crystal  symmetry  system  theory  remark  result  observed
Bi₂KNbO₆  C2/m  -  HSE  doubtful: two programs disagree under PBEsol  lattice constant c 9.577 Å  -
AgZnVO4  I-4  +0.8% biaxial strain in the (100) plane  HSE  -  lattice constant c 8.250 Å; density 4.336 g/cm³; mean distance to the nearest neighbour 1.838 Å; shortest distance from Ag to its first shell of neighbours 2.399 Å; longest distance from Ag to its first shell of neighbours 2.404 Å; strain normal to the (100) plane -0.908 %  -
Ti5Ru3  P4/mmm  +2.4% biaxial strain in the (100) plane  r²SCAN  -  lattice constant c 12.98 Å; density 7.271 g/cm³; mean distance to the nearest neighbour 2.671 Å; shortest distance from Ru to its first shell of neighbours 2.666 Å; longest distance from Ru to its first shell of neighbours 2.686 Å; strain normal to the (100) plane -1.156 %  -
SiTa₂  I4/mcm  +2.4% uniaxial strain along [100]  r²SCAN  -  lattice constant c 5.017 Å; density 13.36 g/cm³; mean distance to the nearest neighbour 2.596 Å; shortest distance from Si to its first shell of neighbours 2.509 Å; longest distance from Si to its first shell of neighbours 2.645 Å; mean transverse strain -0.731 %  unstrained SiTa2 (Al2Cu type, I4/mcm): density = 13.56 g/cm³; unstrained SiTa2 (C16, I4/mcm): a = 6.142, c = 5.029 Å
CaF₆Re  R3̄  -0.8% uniaxial strain along [0001]  GGA-PBEsol  -  lattice constant c 14.48 Å; mean distance to the nearest neighbour 1.988 Å; shortest distance from F to its first shell of neighbours 1.952 Å; longest distance from F to its first shell of neighbours 1.952 Å  -
super-tetragonal BiFeO₃  -  -1.5% uniaxial strain along [100]  r2SCAN+rVV10  -  lattice constant c 4.728 Å; density 8.051 g/cm³; mean distance to the nearest neighbour 1.981 Å; shortest distance from Fe to its first shell of neighbours 1.835 Å; longest distance from Fe to its first shell of neighbours 1.979 Å; mean transverse strain 0.602 %  unstrained BiFeO3 (R3c): density = 8.39 g/cm³ (polycrystal, X-ray)
CGaMo₂ MAX phase  -  +1.5% uniaxial strain along [11-20]  r²SCAN  -  lattice constant c 12.96 Å; density 8.503 g/cm³; mean distance to the nearest neighbour 2.269 Å; shortest distance from Ga to its first shell of neighbours 2.744 Å; longest distance from Ga to its first shell of neighbours 3.109 Å; mean transverse strain -0.426 %  unstrained CGaMo2 (P63/mmc): a = 3.01, c = 13.18 Å (powder), density = 8.79 g/cm³ (theoretical density from lattice parameters)
Ba2SeH2  I4/mmm  -0.8% uniaxial strain along [100]  HSE  -  lattice constant c 13.86 Å; density 4.910 g/cm³; mean distance to the nearest neighbour 2.798 Å; shortest distance from Ba to its first shell of neighbours 2.627 Å; longest distance from Ba to its first shell of neighbours 2.633 Å; mean transverse strain 0.146 %  -
chalcopyrite CuInS2  I-42d  -3% biaxial strain in the (100) plane  r²SCAN  -  lattice constant c 10.80 Å; density 4.851 g/cm³; mean distance to the nearest neighbour 2.338 Å; shortest distance from S to its first shell of neighbours 2.290 Å; longest distance from S to its first shell of neighbours 2.481 Å; strain normal to the (100) plane 3.970 %  unstrained CuInS2 (I-42d): a = 5.523, c = 11.12 Å; unstrained CuInS2 (chalcopyrite, I-42d): density = 4.75 g/cm³
AgCl₆CuInTl  R3  -  r²SCAN  doubtful: two programs disagree under PBEsol  lattice constant c 21.68 Å  -
FeIO₆Rb  P312  at 5 GPa  HSE  -  lattice constant c 6.048 Å; density 4.712 g/cm³; mean distance to the nearest neighbour 1.961 Å; shortest distance from Fe to its first shell of neighbours 1.865 Å; longest distance from Fe to its first shell of neighbours 1.865 Å; change in volume -7.894 %  -